Calculated properties

In the lab, CdO (rocksalt, Fm-3m) shows a highest zone-centre phonon of 262 cm⁻¹ (infrared measurements). We ran DFT (PBEsol) on CdO [P42/mnm] (remark: without LO-TO splitting) and found that its highest Γ-point phonon frequency is 489 cm^-1.
We ran DFT (r2SCAN) on CoFe [Fd-3m] (remark: without LO-TO splitting) and found that its highest Γ-point phonon frequency is 271 cm^-1.
We ran DFT (PBEsol) on GaNi2Ca [P63/mmc] (remark: without LO-TO splitting) and found that its highest Γ-point phonon frequency is 277 cm^-1.
We ran SevenNet-0 (machine-learned potential) on LaSb2O4I [P4/mmm] (remark: without LO-TO splitting) and found that its highest Γ-point phonon frequency is 491 cm^-1.
We ran r²SCAN+rVV10 on C10H10BaO8S2 [C2/c] (remark: without LO-TO splitting) and found that its highest Γ-point phonon frequency is 3624 cm^-1.
We ran DFT (r2SCAN) on Lu2CuO4 [Cmce] (remark: without LO-TO splitting) and found that its highest Γ-point phonon frequency is 704 cm^-1.
Experiment gives WCaSr2O6 (P21/c) a highest zone-centre phonon of 818 cm⁻¹ (powder, Raman). We ran r²SCANh on WCaSr2O6 [Pmmn] (remark: without LO-TO splitting) and found that its highest Γ-point phonon frequency is 890 cm^-1.
When SnMgPb2Te4 [R3m] is calculated with PET-MAD-S 1.6 (machine-learned potential) (remark: without LO-TO splitting), the highest Γ-point phonon frequency is 203 cm^-1.
We ran DFT (PBEsol) on Be5Se2Te3 [I-4m2] (at 3 GPa) (remark: without LO-TO splitting) and found that its highest Γ-point phonon frequency is 590 cm^-1.
In the lab, unstrained Bi2Se2Te (rhombohedral tetradymite-type, R-3m) shows a highest zone-centre phonon of 159 cm⁻¹ (300 K, polarised micro-Raman). When tetradymite-type Bi2Se2Te (+3.6% shear strain between [1-100] and [11-20]) is calculated with rVV10 (remark: without LO-TO splitting), the highest Γ-point phonon frequency is 159 cm^-1.
When Ca3Ta2O8 [Cmce] is calculated with DFT (r2SCAN) (remark: without LO-TO splitting), the highest Γ-point phonon frequency is 868 cm^-1.
When GdAgO [P4/nmm] is calculated with SOGGA (remark: without LO-TO splitting), the highest Γ-point phonon frequency is 521 cm^-1.
We ran DFT (LDA) on InPd2Zn [P4/mmm] (remark: without LO-TO splitting) and found that its highest Γ-point phonon frequency is 217 cm^-1.
When AlGa2InSb4 [I-4] (+1% uniaxial strain along [110]) is calculated with DFT (r2SCAN) (remark: without LO-TO splitting), the highest Γ-point phonon frequency is 298 cm^-1.
When AgCs2GaF6 [P-3m1] is calculated with PET-MAD-S 1.6 (machine-learned potential) (remark: without LO-TO splitting), the highest Γ-point phonon frequency is 495 cm^-1.
We ran DFT (r2SCAN) on K3Rb2IO6 [C2/m] (remark: has imaginary modes; without LO-TO splitting) and found that its highest Γ-point phonon frequency is 634 cm^-1.
When V5Al [Cmmm] (at 15 GPa) is calculated with PET-OMat-S (machine-learned potential) (remark: without LO-TO splitting), the highest Γ-point phonon frequency is 439 cm^-1.
When Th2FeSe5 [C2/c] is calculated with DFT (r2SCAN) (remark: without LO-TO splitting), the highest Γ-point phonon frequency is 207 cm^-1.
We ran DFT (PBEsol) on SnPbS2 [R-3m] (+0.5% biaxial strain in the (0001) plane) (remark: without LO-TO splitting) and found that its highest Γ-point phonon frequency is 226 cm^-1.
We ran DFT (r2SCAN) on MgCd4O5 [I-4] (remark: without LO-TO splitting) and found that its highest Γ-point phonon frequency is 517 cm^-1.
We ran DFT (PBEsol) on PbCa2S3 [P-3m1] (remark: without LO-TO splitting) and found that its highest Γ-point phonon frequency is 299 cm^-1.
When HfWS2Se2 [R3m] is calculated with r²SCAN+rVV10 (remark: without LO-TO splitting), the highest Γ-point phonon frequency is 394 cm^-1.
We ran DFT (PBEsol) on InSc2Y3N6 [C2/m] (remark: without LO-TO splitting) and found that its highest Γ-point phonon frequency is 588 cm^-1.
We ran DFT (r2SCAN) on Ni2Sc2Ge [Immm] (+2% biaxial strain in the (010) plane) (remark: without LO-TO splitting) and found that its highest Γ-point phonon frequency is 269 cm^-1.
When Au2WNb2 [I4/mmm] is calculated with hybrid DFT (HSE06) (remark: without LO-TO splitting), the highest Γ-point phonon frequency is 225 cm^-1.
When CuTa2CS2 [P3m1] is calculated with PET-OMAD-S (machine-learned potential) (remark: without LO-TO splitting), the highest Γ-point phonon frequency is 631 cm^-1.
When MgCu2GeSe4 [I-42m] is calculated with DFT (PBEsol) (remark: without LO-TO splitting), the highest Γ-point phonon frequency is 285 cm^-1.
We ran hybrid DFT (HSE06) on Au4MnHf [P4/mmm] (at 16 GPa) (remark: without LO-TO splitting) and found that its highest Γ-point phonon frequency is 214 cm^-1.
We ran SG4 on Rb2AsGeH [P21/m] (remark: without LO-TO splitting) and found that its highest Γ-point phonon frequency is 1554 cm^-1.
In experiments on Bi2O5Te (Aem2), the highest zone-centre phonon is 762 cm⁻¹ (nanostructure, 20 nm, Raman). We ran r²SCAN+rVV10 on Bi2O5Te [P1] (remark: without LO-TO splitting) and found that its highest Γ-point phonon frequency is 769 cm^-1.
When Pt3B2 [R-3c] is calculated with PET-OMAD-S (machine-learned potential) (remark: without LO-TO splitting), the highest Γ-point phonon frequency is 579 cm^-1.
When SnCa2S3 [Immm] is calculated with DFT (r2SCAN) (remark: has imaginary modes; without LO-TO splitting), the highest Γ-point phonon frequency is 239 cm^-1.